SrMn3(P2O7)2 [No. 14]; r2SCAN+U; electric field gradient Vzz at Sr -4.36 ×10²¹ V/m²; EFG asymmetry (Sr) 0.29; Sr quadrupolar coupling constant CQ (absolute value) 32.1 MHz; position of the highest-frequency peak in the strontium NQR spectrum 5.32 MHz
ScCoIr2B2 [No. 66], biaxially strained by -2% in the (010) plane; r2SCAN (remark: without LO-TO splitting); highest phonon wavenumber at q = 0 (without LO–TO splitting) 880 cm⁻¹
Ti2NbAl3 [No. 65]; r2SCAN; bulk modulus B 132 GPa
Ca2IrPtSn4 [No. 38]; r2SCAN; bulk modulus B 76 GPa
Ti4Ge2CN [No. 164]; r2SCAN; electronic DOS at the Fermi energy 0.40 per eV per atom
Na3Li3CrBr8 [C2/m]; r2SCAN+U+rVV10 shifted to the HSE06 gap; n(589 nm) at 57° from the a axis 1.76; refractive index at 589 nm at 29° to the c axis 1.79; refractive index n at 20° from [010] (λ = 589 nm) 1.79
Zn(AsF6)F [No. 74], hole-type charge carriers; HSE06 + spin-orbit coupling; Seebeck coefficient S at T = 300 K and doping concentration 1e+18 cm⁻³ 618 μV/K; Seebeck coefficient S at T = 300 K and doping concentration 1e+19 cm⁻³ 420 μV/K; Seebeck coefficient S at T = 300 K and doping concentration 1e+20 cm⁻³ 231 μV/K; Seebeck coefficient S at T = 300 K and doping concentration 1e+21 cm⁻³ 84 μV/K
paraelectric hexagonal YGaO3; r2SCAN; static dielectric constant ε0 19.3
strontium copper borate [No. 140]; r2SCAN shifted to the HSE06 gap; refractive index perpendicular to the c axis at 589 nm 1.84; RI at 589 nm (along c) 1.61
TiTaZn2 [No. 123]; r2SCAN; CIELAB lightness 76; CIELAB red-green coordinate a* -1; CIELAB b* 0.00; C* (CIELAB color) 1
AgCuAsS4 [No. 82]; HSE06; largest sphere-integrated Cu moment magnitude 0.44 Bohr magnetons
K3NpF8 [I4/mmm]; r2SCAN+U; total magnetic moment per atom 0.17 μB per atom
ordered K1.5Na0.5WO4 [No. 15], hole-type charge carriers; r2SCAN + spin-orbit coupling (remark: The holes are so heavy that they may hop rather than move in bands, which the calculation assumes); Seebeck coefficient S at T = 900 K and doping concentration 1e+18 cm⁻³ 893 μV/K; Seebeck coefficient S at T = 900 K and doping concentration 1e+19 cm⁻³ 695 μV/K; Seebeck coefficient S at T = 900 K and doping concentration 1e+20 cm⁻³ 496 μV/K; Seebeck coefficient S at T = 900 K and doping concentration 1e+21 cm⁻³ 297 μV/K
Pd2AgSn [No. 225]; PBEsol+DMFT; largest persistent d-electron local moment in the paramagnet 0.017 Bohr magnetons; largest instantaneous d-electron local moment 0.653 Bohr magnetons; quasiparticle mass enhancement 1/Z 1.015
C18H17BrO4 [No. 2]; r2SCAN+rVV10; electric field gradient Vzz at Br 72.9 ×10²¹ V/m²; EFG asymmetry (Br) 0.12; Br quadrupolar coupling constant CQ (absolute value) 544 MHz; position of the highest-frequency peak in the bromine NQR spectrum 273 MHz
SrCaGa2Si2 [P63/mmc]; r2SCAN; electric field gradient Vzz at Sr 1.09 ×10²¹ V/m²; EFG asymmetry (Sr) 0.00; Sr quadrupolar coupling constant CQ (absolute value) 8.04 MHz; position of the highest-frequency peak in the strontium NQR spectrum 1.34 MHz; electric field gradient Vzz at Ca 1.24 ×10²¹ V/m²; EFG asymmetry (Ca) 0.00
indium monophosphide, diffusion of interstitial Ga, zinc-blende, 3+ charge state; RPA+ on HSE06's orbitals; migration energy for three-dimensional diffusion 1.40 eV
Cs3GeAsSe5 [No. 14]; r2SCAN+rVV10; 5p orbital population per Cs atom (occupied states) 6.0; occupied Cs 5p band center relative to the valence band maximum -7.80 eV; 4s orbital population per Ge atom (occupied states) 1.3; occupied Ge 4s band center relative to the valence band maximum -9.00 eV; 4p orbital population per Ge atom (occupied states) 2.3; 4s orbital population per As atom (occupied states) 1.8
dimagnesium silicate [No. 70]; r2SCAN; ΔEf -2.99 eV/atom [measured: Mg2SiO4 (forsterite, Pnma): formation enthalpy = -2174.4 kJ/mol, or -3.2194 eV/atom (298 K, assessed for consistency with phase equilibria)]
Cs2Au2SnS4 [No. 70]; r2SCAN+rVV10; mean force-constant self-term for Cs 27 N/m; mean force-constant self-term for Au 128 N/m; mean force-constant self-term for Sn 223 N/m; mean force-constant self-term for S 131 N/m
LuInV2O8 [No. 119]; PBEsol; orientationally averaged effective hole mass (harmonic average) 4.912 m0; highest Γ-point phonon frequency of the simulation cell 917.1 cm⁻¹
Ti3NbS8 [No. 166]; r2SCAN+rVV10; ΔEf -1.42 eV/atom
CoC8O4F4·4H2O [No. 2]; r2SCAN+U+rVV10; V/N 9.2 Å^3/atom [measured: volume = 9.97 Å³/atom (293 K, diffraction)]
PtPd6Au [No. 123], Cu at the Pt position (CuPt), 1-in-4 replacement; HSE06 (remark: doubtful: it includes the strain energy of another functional's geometry); ΔE_sub -0.51 eV
barium divanadate [No. 12]; r2SCAN (remark: has imaginary modes); most negative phonon frequency -27 cm⁻¹; phonon cut-off frequency ν_max 951 cm⁻¹; frequency of the highest longitudinal optical (LO) mode at the Γ point 950 cm⁻¹
CoAl(110) in contact with MgO(001); r2SCAN+rVV10 with HSE06 band edges; n-type SBH 3.89 eV
ordered Ba0.5Ca0.5As [No. 187]; r2SCAN+rVV10 (remark: without LO-TO splitting); highest phonon wavenumber at q = 0 (without LO–TO splitting) 231 cm⁻¹
ordered Sn0.2Ge0.8Se [No. 12]; r2SCAN; bulk modulus B 56 GPa
W4Al11 [No. 2]; r2SCAN; ħω_p (intraband, unscreened) 2.63 eV; lowest unscreened intraband plasma energy over electric-field directions 1.87 eV; lowest plasmon energy 18.98 eV; total solar absorptance of an opaque surface 52 %; luminous transmittance T_lum for a 10 nm thin film 23 %; width of the hyperbolic region 0.00 eV
ordered Nb3In0.75Al0.25 [No. 47]; r2SCAN; average Nb Bader charge 0.21 e; average In Bader charge -0.81 e; average Al Bader charge -0.05 e
Hf2Cr3Fe [No. 12]; r2SCAN; electronic DOS at the Fermi energy 0.57 per eV per atom
beryllium silicon nitride [No. 156]; r2SCAN; ΔE relative to Pca21 66.78 meV/atom